At the DD-RSH-CAM level, Nb on Ti's site in ilmenite-type ZnTiO3 [R-3] shows a spectral width of the emission at T = 300 K (h⁺ capture, initial q = 0) of 0.74 eV. According to r²SCAN, Hf5Si3 on Si(001), with segregated Be has an interfacial energy per unit area (γ$_{int}$) of 0.90 J/m². At the r²SCAN level, Ru$_2$Pu [Fd-3m] shows a N(E$_F$) of 1.45 per eV per atom. At the MPB, on r²SCAN with the gap of HSE06 level, LaMg5Sb9Se9S11 [P1] (gap: HSE06) shows a min. wavelength for anomalous dispersion (negative β$_2$) in a waveguide of 796 nm. At the HSE06 + SOC level, BiS$_2$ [C2/m] shows a Seebeck coefficient along the maximum-conductivity direction at zero doping and T = 600 K of -217 uV/K, a Seebeck coefficient along the maximum-conductivity direction at zero doping and T = 900 K of -107 uV/K, a Seebeck coeff. (intrinsic, 2nd most conductive direction, 600 K) of 557 uV/K, a Seebeck coeff. (intrinsic, 2nd most conductive direction, 900 K) of 419 uV/K, an intrinsic Seebeck coefficient along the least conductive principal axis at 600 K of 550 uV/K and an intrinsic Seebeck coefficient along the least conductive principal axis at 900 K of 332 uV/K. At the r²SCAN level, Sr3CaPt2 [C2/m] shows a NN Ca–Pt separation of 2.90 angstrom and a NN Sr–Pt separation of 3.06 angstrom. At the r²SCAN level, Pd$_2$BiF$_{11}$ [I4/mcm] shows a NN Pd–F separation of 1.83 angstrom and a NN Bi–F separation of 2.35 angstrom. According to r²SCAN+rVV10, V$_2$O$_5$ [Pnma] has a stiffness coefficient c$_{44}$ of 8.3 GPa, a stiffness coefficient c$_{55}$ of 10.7 GPa and a stiffness coefficient c$_{66}$ of 7.6 GPa. At the r²SCAN+rVV10 level, Ba2MgNpS5 [Cmc21] shows a largest sphere-integrated spin magnetic moment of 2.91 μB. According to r²SCAN+U, DyCu(TeO3)2Cl [P21/c] has a per-atom electron population of the occupied Dy(5d) states of 1.1, an occupied Dy 5d band center relative to the valence band maximum of -3.40 eV, a per-atom electron population of the occupied Cu(3d) states of 9.2, an occupied Cu 3d band center relative to the valence band maximum of -3.30 eV, a per-atom electron population of the occupied Te(5s) states of 1.4 and an occupied Te 5s band center relative to the valence band maximum of -8.24 eV. According to r²SCAN+rVV10 shifted to the HSE06 gap, C$_{12}$H$_{15}$N$_3$S$_2$ [Cc] has a long-wavelength limit of the optical refractive index n$_∞$ of 1.83, a high-frequency relative permittivity of 3.33, an index of refraction n for 589 nm light of 1.89, a birefringence in the long-wavelength limit of 0.248, an optical anisotropy Δn (589 nm) of 0.314 and a V$_d$ of 14. According to r²SCAN+rVV10, cubic MoLiCsO$_4$(110) surface has a specific surface energy of 0.38 J/m². According to r²SCAN and HSE06, Mn$_4$P$_6$ON$_{12}$ [I-43m] has a low-frequency dielectric constant of 8.5. According to PBEsol on HSE06 bands + SOC, Ag$_2$MgGeS$_4$ [P-42m] has an orientation-averaged electron mobility at 300 K of 220.0 cm²/(V s), an electron mobility perpendicular to the c axis at 300 K of 199.3 cm²/(V s), a mobility of electrons parallel to the c axis at T = 300 K of 261.5 cm²/(V s), a directionally averaged hole mobility at 300 K of 13.40 cm²/(V s), a μ$_h$ (⊥ c, 300 K) of 17.59 cm²/(V s) and a hole drift mobility μ$_p$ (∥ c, T = 300 K) of 5.032 cm²/(V s). According to r²SCAN, the (001) surface of tetragonal WSi2 [I4/mmm] (ending in Si over W) has a specific surface energy of 2.68 J/m². According to r²SCAN+U, FeSrSbO$_5$ [C2/c] has a computed E$_{gap}$ of 2.93 eV. According to r²SCAN, a neutral Ni vacancy in W2NiRu [Cmcm] (Ni-rich) has a defect formation energy of 2.82 eV. At the HSE06 level, GdLa$_6$Se$_8$ [Fm-3m] shows a formation enthalpy of -2.20 eV per atom. According to r²SCAN, MnNaAs [P4/nmm] (calculated at 300 K) has a lattice thermal conductivity along the a axis of 5.6 W m-1 K-1, a lattice thermal conductivity along the b axis of 5.6 W m-1 K-1 and a κ$_L$,c of 2.5 W m-1 K-1. At the HSE06 level, Si 2p3/2 in orthorhombic BaSi$_2$O$_5$ shows a binding energy relative to the valence band maximum of 98.84 eV. At the MS0 level, MgO [Cmc21] shows a cell volume per atom of 11.8 Å3/atom. In the lab, MgO (Fm-3m) shows a volume of 9.35 Å³/atom (300 K, diffraction). According to r²SCAN, Sn$_3$CaSr [Cmcm] has an abs. cross section per particle volume (small sphere in water, 400–700 nm) of 12 μm²/μm³ and an abs. cross section per particle volume (small sphere in water, 700–1350 nm) of 8.3 μm²/μm³. According to r²SCAN, Zn$_2$SiF$_8$ [C2/m] has a B$_0$ of 86 GPa. At the r²SCAN level, PtScSi [P-6m2] shows a N(E$_F$) of 0.34 per eV per atom.